DFT results

Formula	Space group	System	Method	Remark	Result	experimental value
C10H12ClNO2	P-1	-	r2SCAN+rVV10	-	magnitude of C_Q(Cl) 68.5 MHz; highest zero-field quadrupole resonance frequency of the Cl nuclei 34.3 MHz	-
hafnium digermanide	Cmcm	-	DFT-LDA	-	volume 17 Å3/atom	volume 18.03 Å³/atom (diffraction)
BaPdAuSn2	P4/nmm	-	r2SCAN meta-GGA	-	color coordinate L* 83; a* coordinate in CIELAB color space -2; CIELAB yellow-blue coordinate b* 17; C*_ab 17	-
K8O3Br2	C2/m	-	r2SCAN+rVV10	-	E_f -1.4 eV/atom	-
RhAgF6	R-3	bismuth on the silver site (Bi(Ag)), 1 in 4	DFT-LDA	doubtful: it includes the strain energy of another functional's geometry	energy of substitution -4.5 eV	-
ordered PdNiGe0.5Si0.5	P4mm	-	optB88-vdW	-	N(E) within ~0.4 eV of E_F 0.212 states/eV per atom	-
ordered CdSn0.5Ge0.5N2	I-4	on the lattice of Zn2SnGeN4	HSE06 hybrid DFT	-	lowest ω_opt(Γ) (< 0 if imaginary) 94.80 1/cm	-
ScNbO4	P-4m2	-	r2SCAN meta-GGA	-	theoretical minimum vertical band gap 2.572 eV	ScNbO4 (monoclinic wolframite-type, P2/c): band gap 4.8 eV (powder, UV-vis diffuse reflectance)
Rb2Mg3Br8	C2/m	-	r2SCAN+rVV10	-	volume 32 Å3/atom	-
BaY2Si3O10	P2_1/m	at 300 K	r2SCAN meta-GGA	-	κ_L ∥ a (within one 100 nm grain) 2.2 W/mK; phonon thermal conductivity in the b direction inside one 100 nm grain 2.1 W/mK; grain-interior phonon thermal conductivity parallel to c at 100 nm grain size 2.7 W/mK	-
BaPd2Al	R-3m	-	r2SCAN meta-GGA	-	volume 24 Å3/atom	-
WRu2	C2/m	-	r2SCAN meta-GGA	-	Fermi-level DOS including spin-orbit effects 0.70 per eV per atom; spin-orbit-corrected cohesive energy E_coh 6.58 eV/atom	-
LaCo2AlC	Cmcm	-	r2SCAN meta-GGA	-	N(E_F) 0.56 per eV per atom	-
C7H13ClN2O5	P2_1/c	+2.4% shear strain between [001] and [010]	r2SCAN+D3(BJ)	-	electron effective mass 3.70 m0	-
PbH3BrClF	Pnma	-	rVV10	-	theoretical minimum vertical band gap 2.280 eV	-
Sn2Si2CGe3	Amm2	at 6 GPa	r2SCAN meta-GGA	-	lattice constant a 3.755 angstrom; cell length b 7.780 angstrom; lattice parameter c 11.02 angstrom; mass density 5.401 g/cm³; mean NN distance 2.233 angstrom; shortest Ge–neighbor distance in the first coordination shell 2.296 angstrom	-
Ca2Cu3Ga6	P-62m	-	r2SCAN meta-GGA	-	elastic constant C11 128 GPa; elastic constant C12 58.5 GPa; elastic constant C13 45.4 GPa; elastic constant C33 114 GPa; elastic constant C44 37.6 GPa	-
F-43m CuBr(110) on I-42d ZnSiAs2(110)	-	-	r2SCAN+rVV10 with HSE06 band edges	this method missed its lab check	hole barrier from CuBr into ZnSiAs2 -0.50 eV; electron barrier from ZnSiAs2 into CuBr -0.01 eV	-
silver(001) on a B-ended aluminium diboride-structured aluminum diboride (10−14) substrate	-	-	r2SCAN+rVV10	-	interface separation energy 2.11 J m⁻²; adhesion work (no more than twice the surface energy of the metal) 2.11 J m⁻²; equilibrium wetting angle θ_eq 51 degrees; vertical distance across the interface 1.62 angstrom	-
Na3Mg2NpO6	C2/m	-	r2SCAN+U	-	E_above_hull 44 meV/atom; mass density 5.28 g/cm³	-
cubic aluminum(100) on a cubic hafnium dodecaboride (100) substrate	-	-	r2SCAN+rVV10	-	work of separation per unit area 2.74 J m⁻²; minimum distance across the interface d_min 2.11 angstrom; contact potential difference Φ(Al) − Φ(HfB12) -0.260 eV	-
double perovskite strontium yttrium tantalate	-	-	r2SCAN meta-GGA	-	V_zz(Ta) 3.43 ×10²¹ V/m²; EFG asymmetry parameter η at the Ta site 0.71; magnitude of C_Q(Ta) 263 MHz; highest zero-field quadrupole resonance frequency of the Ta nuclei 53.3 MHz	-
ThFe4As12	Im-3	-	r2SCAN meta-GGA	-	Th 6d PDOS per atom integrated over occupied states 2.6; Th 5f PDOS per atom integrated over occupied states 0.8; Th 5f-band center vs. VBM (occupied states) -1.86 eV; Fe 3d PDOS per atom integrated over occupied states 7.1; Fe 3d-band center vs. VBM (occupied states) -1.51 eV; As 4s PDOS per atom integrated over occupied states 1.6	-
LaPtPdIn	P6_3mc	(10-10) surface, 4.0 Å film	DFT (PBEsol)	-	theoretical bandgap energy 0.0 eV	-